FeAlVO5 (C2/c) by r2SCAN+U => magnetic moment per atom 0.50 μ_B/atom
LaYAg2Sn2 (P3m1) by HSE06 => calculated band gap 0.00 eV
hexagonal strontium oxide (P6₃/mmc) by r2SCANh => calculated band gap 3.78 eV [observed: SrO (Fm-3m): band gap 5.7 eV]
Pmc21 AlGaN2(010) [wurtzite (10-10)] on R-3c Al2O3(01-12) by r2SCAN+rVV10 with HSE06 band edges => valence band offset of AlGaN₂ with respect to Al₂O₃ 1.38 eV, conduction band offset of AlGaN₂ with respect to Al₂O₃ -2.43 eV
tetragonal YbAgS₂ (I4₁/amd), (211) surface plane by r2SCAN+rVV10 => E_vac − E_F 5.27 eV
trigonal HfMoInN (P3̄m1) by mBEEF => average volume per atom 15.5 Å3/atom
clinopyroxene MgGeO3 (C2/c), Sb on Ge's site by r2SCAN with HSE06 band edges => free-to-bound emission linewidth at 300 K (hole capture in charge state 0) 0.73 eV
MgGeBr4 (R-3m) by HSE06+D3 => formation energy from the elements -1.10 eV atom⁻¹
Ti8In (I4/mmm) by N12 (remark: doubtful: it includes the strain energy of another functional's geometry) => formation energy from the elements -0.05 eV atom⁻¹
rhombohedral CaAl₂As₂ (R3̄m) by r2SCAN => elastic stiffness C11 133 GPa, elastic stiffness C12 29.8 GPa, elastic stiffness C13 33.1 GPa, elastic stiffness C33 117 GPa, elastic stiffness C44 41.6 GPa, elastic stiffness C14 14.4 GPa
monoclinic MgCd₃SeSTe₂ (Pm) by HSE06 => average volume per atom 30.5 Å3/atom
RbAgFe2Br8 (P-3) by r2SCAN+U+rVV10 => electron DOS mass m_de 13 m_e, conduction-band effective DOS at 300 K 1.2e+21 cm^-3, splitting between the lowest CB and the next like-spin CB 0.00 eV, hole effective mass m_h* 5.6 m_e, hole density-of-states effective mass 6.3 m_e, valence-band effective DOS at 300 K 4e+20 cm^-3
monoclinic Tl₂HfSi₂O₇ (P2₁/m) by r2SCAN => formation energy from the elements -2.71 eV atom⁻¹
Sc2Te3 (P-31c) by HSE06 with spin–orbit coupling => intrinsic σ/τ at 300 K 8.6e-05 ×10¹⁸ per Ω m s, intrinsic σ/τ at 600 K 0.050 ×10¹⁸ per Ω m s, intrinsic σ/τ at 900 K 0.49 ×10¹⁸ per Ω m s
FeNbO4 (C2/m), neutral Nb vacancy, Nb-rich by r2SCAN+U => change in total magnetization 3 μB
monoclinic Cu₂SiSe₃ (010) grown on cubic SrTiO₃ (110) by r2SCAN+rVV10 => ideal work of separation 1.33 J/m2, shortest film–substrate distance 1.66 angstrom, interfacial dipole energy 1.13 eV
monoclinic Ni₃Sn₄ (001) grown on trigonal MgI₂ (0001) by r2SCAN+rVV10 (remark: this method failed a lab check: work of separation) => ideal work of separation 0.27 J/m2
Li4UO5 (I4/m), F on O's site, site 8h at 0.09 0.71 0 by r2SCAN with HSE06 band edges => free-to-bound emission linewidth at 300 K (hole capture in charge state 0) 0.66 eV
monoclinic C₈H₁₀ (P2₁/c) by r2SCAN+rVV10 => average volume per atom 8.4 Å3/atom [observed: volume 9.18 Å³/atom (160 K, diffraction)]
tetragonal La4310 (I4/mmm) by HSE06 => calculated energy gap for one spin direction 3.74 eV
orthorhombic zirconium pentatelluride (Cmcm), T = 300 K by r2SCAN+rVV10 => median free path ℓ of the phonons that carry heat 19 nm, κ-weighted median phonon speed 1.6 km s⁻¹, τ_median of heat-conducting phonons 12 ps
tetragonal Ba₂Ca₂BiAsO (I4mm) by HSE06 => high-frequency relative permittivity 7.82, refractive index 2.80, optical anisotropy Δn 0.248, below-bandgap Fresnel reflectance 0.224, optical polarizability 33.5 Å³ per formula unit
monoclinic Ag₂Sc₂GeO₆ (C2/m) by HSE06 => calculated min. direct gap 3.66 eV, bandgap calculated with spin–orbit coupling (SOC) 3.31 eV
tetragonal CoGa₂Se₄ (I4̄), T = 300 K by r2SCAN => κ_lat (a axis) 8.9 W/(m K), κ_L,b 8.9 W/(m K), lattice part of the thermal conductivity along c 12 W/(m K)